DFT results

We ran GGA-PBE on aluminum-site titanium in InAlO3 (space group R32, rhombohedral) (on 1 of 8 sublattice sites) (remark: doubtful) and found that its total magnetic moment per cell is 0.481 Bohr magnetons and its largest local magnetic moment (spin contribution) is 0.445 Bohr magnetons.
We ran HSE06+D3 on AgGaTe2 (space group I-42d) and found that its atomic volume is 29.3 A^3/atom. When it is measured, the volume is 29.51 Å³/atom (diffraction).
When a 2D form of CoO8I2 (space group R-3, rhombohedral) (number of layers: 2) is calculated with rev-vdW-DF2, the energy of cleavage is 0.23 J/m2.
We ran LDA on In4As3P (space group P-43m) and found that its calculated bandgap is 0.00 eV.
We ran PBE+D3(BJ) on InTe (space group P63/mmc) and found that its polycrystalline shear modulus in the Voigt-Reuss-Hill approximation is 12.78 GPa, its Young's modulus (Voigt–Reuss–Hill average) is 32.33 GPa, its elastic tensor component C11 is 50.00 GPa, its elastic tensor component C12 is 16.33 GPa and its elastic tensor component C13 is 10.67 GPa.
We ran r²SCAN on BaZnSn3 (space group I4mm, tetragonal) and found that its electron-phonon resistivity at 300 K is 21.7 μΩ cm.
We ran GGA-PBEsol on cubic K2SiF6 (under 9 GPa pressure) (remark: without LO-TO splitting) and found that its highest optical phonon frequency at Γ is 754 cm-1. Measurements on K2SiF6 (cubic, Fm-3m) at ambient pressure find a highest zone-centre phonon of 722 cm⁻¹ (powder, infrared and INS).
We ran r²SCAN on half-Heusler MgCuSb (space group F-43m, cubic) and found that its volumetric mass density is 5.88 g/cm^3, its formation energy ΔEcp relative to the most competing phases is -50 meV/atom, its cohesive energy is 3.05 eV/atom and its DOS at the Fermi level is 0.11 per eV per atom.
When Na2LiInAs2 (space group Ibam, orthorhombic) is calculated with r²SCAN+rVV10, the shear modulus μ is 20 GPa and the elastic modulus (E) is 50 GPa.
When K16O7(O2) (space group Immm, orthorhombic) is calculated with r²SCAN, the calculated Kane parameter Ep for the transition across the lowest direct bandgap is 0.01 eV.
We ran revPBE+D3(BJ) on ordered CdSe0.25S0.75 (space group P-43m, cubic) and found that its ΔEf is -0.68 eV/atom.
We ran r²SCAN on Gd2Fe2I (space group P-6m2) and found that its volumetric mass density is 7.31 g/cm^3, its formation energy ΔEcp relative to the most competing phases is 20 meV/atom, its cohesive energy is 4.17 eV/atom and its DOS at the Fermi level is 0.72 per eV per atom.
When CsTi2O3F3 (space group F-43m, cubic) (temperature: 300) is calculated with self-consistent phonons (a learned potential corrected by r²SCAN, on DFT's structure as the potential relaxed it when warm), the lowest static phonon frequency in the supercell at room temperature (SCPH, r2SCAN-corrected potential) is 38 cm-1, the lowest cell-doubling ω_static (SCPH, 300 K, r2SCAN-corrected MLP) is 38 cm-1, the lowest static optical phonon frequency at Γ (SCPH, r²SCAN-corrected potential, 300 K) is 52 cm-1, the static ω of the lowest optical phonon at Γ (if polar, T = 300 K, SCPH, r²SCAN-corrected ML potential) is 52 cm-1, the degree of anharmonicity at room temperature (SCPH, machine-learned potential corrected to r2SCAN) is 0.23 and the equilibrium volume at room temperature (SCPH, r2SCAN-corrected MLIP) is 15.34 A^3/atom.
We ran HSE06 on half-Heusler LuPdSb and found that its calculated direct band gap is 1.11 eV.
We ran r²SCAN+rVV10 on Li2MgH4 (space group Imma, orthorhombic) and found that its atomic volume is 9.7 A^3/atom.
When ordered Sc0.75Al0.25N (space group P-6m2, hexagonal) is calculated with GW (G₀W₀@PBE), the calculated min. direct gap is 2.851 eV.
We ran r²SCAN+rVV10 on Hg2NbCl7 (space group Cm, monoclinic) and found that its calculated bandgap is 1.48 eV.
When LaTh3C3N (space group Pm-3m, cubic) is calculated with GGA-PBEsol, the ω_log is 19.8 meV, the intrinsic London penetration depth is 104 nm, the clean-limit coherence length is 113 nm, the spread of SC gap Δ(k) over the FS is 58 % and the λ × mean-squared phonon energy is 350 meV².
We ran r²SCAN on LiLu5S8 (space group P-1, triclinic) and found that its volumetric mass density is 5.94 g/cm^3 and its cohesive energy is 5.58 eV/atom.
We ran HSE06 on ZnSn3O4 (space group P4mm, tetragonal) (under 6 GPa pressure) and found that its calculated bandgap is 0.00 eV.
When KFeO2 (space group I-42d, tetragonal) (double counting: following, kelvin: 600) is calculated with PBEsol+DMFT at 600 K, the magnetic-ion character at the poorer band edge in DMFT, set to 0 if gapless or if a wide band determines the gap is 0.0 %.
We ran GGA-PBEsol on ordered Cd0.5Hg0.5Se (space group P3m1, trigonal) and found that its elastic tensor component C44 is 11.97 GPa, its Poisson's ratio (Voigt–Reuss–Hill average) is 0.374, its longitudinal sound velocity vl (polycrystalline) is 3.211 km/s, its aggregate shear-wave velocity VS is 1.438 km/s and its Debye temperature (elastic) is 157.8 K.
When BiThO3F (space group P4/nmm, tetragonal) is calculated with r²SCAN, the atomic volume is 14.8 A^3/atom.
When GaN, doped with 10^16.65 cm⁻³ Mg, grown at 1050 °C with anion share 1 is calculated with VASP (PBEsol), the acceptor ionisation energy is 0.218 eV.
We ran r²SCAN+D3(BJ) on GaAlN2 (space group Pmc21) and found that its electron effective mass is 0.26 m₀.
When CdHgS2 (space group P-4m2) is calculated with PET-MAD-S 1.6 (machine-learned potential), the lowest q = 0 optical phonon frequency ν_opt (minus sign if imaginary) is 27.54 cm-1, the mean phonon thermal conductivity κph at a temperature of 300 K is 1.023 W m-1 K-1, the κL (⊥ c, 300 K) is 1.179 W m-1 K-1, the c-axis lattice thermal conductivity at room temperature is 0.711 W m-1 K-1 and the isotopically pure lattice thermal conductivity κ_pure at room temperature, averaged over x, y and z is 1.031 W m-1 K-1.
We ran r²SCAN on Cs2SrBeI6 (space group Cmc21) and found that its atomic volume is 49.7 A^3/atom.
When NiGa2 (space group P-3m1, trigonal) is calculated with GGA-PBEsol, the ΔEf is -0.19 eV/atom.
When Tl2Pd5Se6 (space group R-3m, rhombohedral) is calculated with r²SCAN, the calculated bandgap is 0.00 eV.
When LiMgN (space group F-43m, cubic) is calculated with HSE06, the net magnetic moment μ is 0.00 Bohr magnetons per atom.
We ran rev-vdW-DF2 on PdPtI8 (space group Cmmm, orthorhombic) and found that its net magnetic moment μ is 0.00 Bohr magnetons per atom.
When the LaWN3 (111) surface (space group Pna2_1, orthorhombic) is calculated with r²SCAN+rVV10, the surface energy σ is 1.79 J/m2.